Q: What does DFT-r2SCAN give for Ba₃AsI₃ in No. 221?
A: The theoretical density is 4.39 g cm⁻³, the formation energy with respect to competing phases is 57 meV/atom and the cohesive energy (E_coh) is 3.67 eV per atom.

Task: estimate the r²SCAN+rVV10 result for Sr₃Co₂O₅(OH)₂·2H₂O in No. 1.
Answer: magnetic moment per atom 0.00 μB/atom

Task: estimate the MACE-MPA-0 (machine-learned potential) result for hexagonal NbB₂ (+1% [0001] uniaxial strain).
Answer: lowest zone-center optical phonon frequency (negative if imaginary) 349.2 1/cm

Task: estimate the DFT-r2SCAN result for Zn₂Mg₂KP₃ in No. 166.
Answer: enthalpy of formation -0.57 eV per atom

Q: What does DFT-r2SCAN give for Al₆TiLi in No. 225?
A: The enthalpy of formation is -0.24 eV per atom.

Q: What does DFT-PBE give for TiO₂ in No. 62?
A: The theoretical density is 2.60 g cm⁻³, the formation energy with respect to competing phases is 12 meV/atom and the cohesive energy (E_coh) is 6.89 eV per atom.
In the lab, TiO2 (phase not stated) shows a cohesive energy of 6.47 eV per atom. In the lab, TiO2 (tetragonal) shows a density of 4.23 g/cm³ (298 K).

Task: estimate the r²SCAN+rVV10 result for BiCa₂I in No. 166.
Answer: enthalpy of formation -1.36 eV per atom

Q: What does PET-OMat-S (machine-learned potential) give for the AgAu₂ (0 1 0) surface in No. 71 (d_slab = 10.2 Å)?
A: The E_surf is 0.85 J/m2.

Task: estimate the DFT-r2SCAN result for Ca4GeN4 in P21/c.
Answer: enthalpy of formation -0.99 eV per atom

Task: estimate the DFT-r2SCAN result for bromellite (BeO).
Answer: effective mass of electrons 0.58 m_e

Task: estimate the DFT-r2SCAN result for Cd₂PtNa in No. 225.
Answer: enthalpy of formation -0.31 eV per atom

Task: estimate the DFT-r2SCAN result for Ru₃Ni₃La₂B₄ in No. 191.
Answer: magnetic moment per atom 0.00 μB/atom

Q: What does r²SCAN+rVV10 give for ZrGeTe₃Se in No. 11?
A: The theoretical density is 5.93 g cm⁻³, the formation energy with respect to competing phases is 20 meV/atom and the cohesive energy (E_coh) is 4.06 eV per atom.

Task: estimate the DFT-r2SCAN result for Li2RhPb in P4/nmm.
Answer: computed energy gap 0.00 eV

Q: What does DFT-r2SCAN give for PtRhGdSi in No. 63 (remark: the magnetic order is undecided)?
A: The magnetic moment per atom is 1.79 μB/atom.

Q: What does r²SCAN+U give for GaNiLa₂O₆ in No. 14?
A: The enthalpy of formation is -2.74 eV per atom.

Q: What does DFT-PBEsol give for Hf₂CB in No. 166?
A: The basal-plane resistivity due to electron-phonon scattering at room temperature is 8.065 micro-ohm cm, the phonon resistivity ρ_ph parallel to c at room temperature is 15.36 micro-ohm cm, the EPC constant λ is 0.320 and the electron mean free path λ (300 K) is 12.24 nm.

Task: estimate the r²SCAN+rVV10 result for YHI in R-3m.
Answer: sliding barrier ΔE_slide 1.02 meV/Å^2 and energy barrier for interlayer sliding at the more resistant gap if two exist 1.02 meV/Å^2

Q: What does DFT-PBE give for Li5Sc2Cu5Al3 in P3m1?
A: The V/N is 15.4 Å³ per atom.

Q: What does DFT-r2SCAN give for MoRu3 in P-6m2?
A: The mean density of states in a window of roughly ±0.2 eV centred on E_F is 0.929 states/eV per atom, the mean magnitude of the group velocity on the Fermi surface is 4.804 10⁵ m/s, the orientationally averaged unscreened plasma frequency is 7.111 eV, the unscreened plasma energy in the basal plane is 7.392 eV, the c-axis Drude plasma frequency is 6.514 eV and the bulk resistivity × MFP, directional mean is 5.583 10⁻¹⁶ Ω m².

Task: estimate the RPBE result for C in Fd-3m (+0.8% biaxial strain in the (001) plane).
Answer: V/N 5.8 Å³ per atom
Measurements on unstrained C (Fd-3m) find a volume of 5.67 Å³/atom (323 K, diffraction).

Task: estimate the DFT-HSE06 result for ThCuKTe₃ in No. 63.
Answer: computed direct band gap 1.74 eV

Task: estimate the DFT-PBEsol result for zinc-blende AlP in F-43m (+1% biaxial strain in the (001) plane).
Answer: theoretical density 2.329 g cm⁻³, mean nearest-neighbor separation 2.377 Å, minimum first-shell coordination distance d_min of P 2.377 Å, longest P–neighbour distance in the first coordination sphere 2.377 Å and out-of-plane strain normal to (001) -1.051 %
Measurements on unstrained AlP (cubic, F-43m) find a density of 2.4 g/cm³ (300 K).

Task: estimate the PBEsol+DMFT at 600 K with U = 6.5 eV result for Mn₂SiO₄ in No. 74 (u: 6.5, double counting: following, kelvin: 600).
Answer: magnetic-ion character at the poorer band edge in DMFT, set to 0 if gapless or if a wide band determines the gap 0.0 %

Q: What does HSE06+D3(BJ) give for w-BN in No. 186?
A: The computed minimum direct band gap is 9.970 eV.
In experiments on BN (hexagonal layered, P63/mmc), the smallest direct gap is 6.36 eV (film, 300 K, photocurrent excitation spectroscopy).

Task: estimate the DFT-HSE06 result for GaLiH₄ in No. 31.
Answer: computed direct band gap 5.64 eV

Task: estimate the DFT (LDA) result for NbAlO₄ in No. 15.
Answer: lowest zone-center optical phonon frequency (negative if imaginary) 171.9 1/cm

Q: What does DFT-PBEsol give for Ca₂N in No. 166 (under an applied pressure of 1 GPa)?
A: The V/N is 22.5 Å³ per atom.
As measured, Ca2N (R-3m) at ambient pressure has a volume of 24.02 Å³/atom (298 K, diffraction).

Q: What does DFT-HSE06 give for PtCs₂F₆ in No. 164?
A: The computed direct band gap is 5.08 eV, the theoretical density is 5.38 g cm⁻³ and the formation energy with respect to competing phases is 9 meV/atom.

Task: estimate the DFT-r2SCAN result for Al₃NiSc₃Si₂ in No. 189.
Answer: theoretical density 3.71 g cm⁻³, formation energy with respect to competing phases -43 meV/atom, cohesive energy (E_coh) 4.86 eV per atom and DOS at the Fermi level 0.40 per eV per atom

Q: What does DFT-PBE give for CeB4C2 in I4/mmm?
A: The V/N is 8.5 Å³ per atom.

Q: What does PET-OMat-S (machine-learned potential) give for AlIn₂N₃ in No. 119 (+2.4% [001] uniaxial strain)?
A: The V/N is 14.1 Å³ per atom.